Within r²SCAN, tetragonal NiPt4Co4 (space group I4/mmm) is found to have a net moment of 1.12 μB/atom.
Within r2SCAN with HSE06 band edges, Ba vacancy in Ba3(AsO4)2 (space group R-3m) (site 6c at 0 0 0.21) is found to have a zero phonon line (electron capture at charge -1) of 4.60 eV, a relaxation energy (electron capture at charge -1) of 1.44 eV, a mean phonon energy (electron capture at charge -1) of 57 meV, a lower bound on the Huang Rhys factor (electron capture at charge -1) of 25.2, a classical barrier to nonradiative capture (electron capture at charge -1) of 1.72 eV and an emission peak if radiative (electron capture at charge -1) of 3.15 eV.
trigonal Zn2CaP2 (space group P-3m1) (+1.5% equibiaxial strain in (0001)) was studied in PBEsol, where its lowest optical phonon at the zone centre (negative if imaginary) equals 87.81 cm⁻¹, its mean lattice thermal conductivity at 300 K equals 5.991 W/(m K), its lattice thermal conductivity across the c axis at 300 K equals 6.773 W/(m K) and its mean lattice thermal conductivity at 300 K with a single isotope of each element equals 6.178 W/(m K). Experimentally, unstrained Zn2CaP2 (P-3m1) has a thermal conductivity of 3.3 W/(m K) (295 K, experimental lattice thermal conductivity).
tetragonal Zn2ScLa (space group P4/mmm) was studied in r²SCAN, where its bulk modulus equals 62 GPa.
Within r²SCAN, orthorhombic LaSr2Si4 (space group Immm) is found to have an absorption of a small sphere in water (400 to 700 nm) of 15 μm²/μm³ and an absorption of a small sphere in water (700 to 1350 nm) of 9.0 μm²/μm³.
Within r²SCAN, CaNi5P2 (space group Immm) is found to have an elastic constant (C44) of 44.1 GPa, an elastic constant (C55) of 89.7 GPa and an elastic constant (C66) of 80.9 GPa.
NaBr(100) (Fm-3m) on a CdS(100) (F-43m) substrate was studied in r2SCAN+rVV10, where its work of separation equals 0.532 J/m², its shortest distance across equals 2.84 Å and its interface dipole equals -0.706 eV.
Within r²SCAN, tetragonal PdRuFe6 (space group P4mm) is found to have a bulk modulus of 184 GPa.
trigonal Mn8Ta3Si (space group P3m1) was studied in r²SCAN, where its volume equals 13.5 Å³/atom.
Within r2SCAN+rVV10, LiNp2Cl11 (space group Ibam) is found to have an energy above hull of 100 meV/atom, a cohesive energy of 3.65 eV/atom, a density of 3.14 g/cm³ and a formation energy with spin-orbit coupling of -1.821 eV/atom.
orthorhombic Sn3Ga3Y2 (space group Pmmm) was studied in r²SCAN, where its resistivity times mean free path along worst axis equals 18.2 ×10⁻¹⁶ Ω m².
half-Heusler IrNbGe was studied in r²SCAN (remark: signs depend on the cell's orientation), where its electrons' part of the Pockels coefficient (r41) equals -0.93 pm/V.
Within r²SCAN, a TiNi2Ga/Ge(110) Schottky contact is found to have an interface energy of 0.59 J/m².
Ba3Nb2O2(PO4)4 (space group P-1) (at 300 K) was studied in r²SCAN, where its frequency below which heat is carried (50%) equals 50 cm-1 and its frequency below which heat is carried (90%) equals 370 cm-1.
Within r²SCAN, tetragonal V2Ti2La3Sr2N10 (space group I4/mmm) is found to have a density of 5.77 g/cm³, an energy above competing phases of 7 meV/atom, a cohesive energy of 5.87 eV/atom and a states at Fermi level of 0.09 per eV per atom.
Within HISS, neutral interstitial H in monoclinic Bi2Ba4O (space group P2_1/m) (28-atom simulation cell) (remark: doubtful: the k-mesh, or the interpolation on it, may be too coarse) is found to have a computed widest gap near the Fermi level of 1.089 eV, a net spin moment of the cell of 1 μB and a largest spin moment on one atom of 0.149 μB.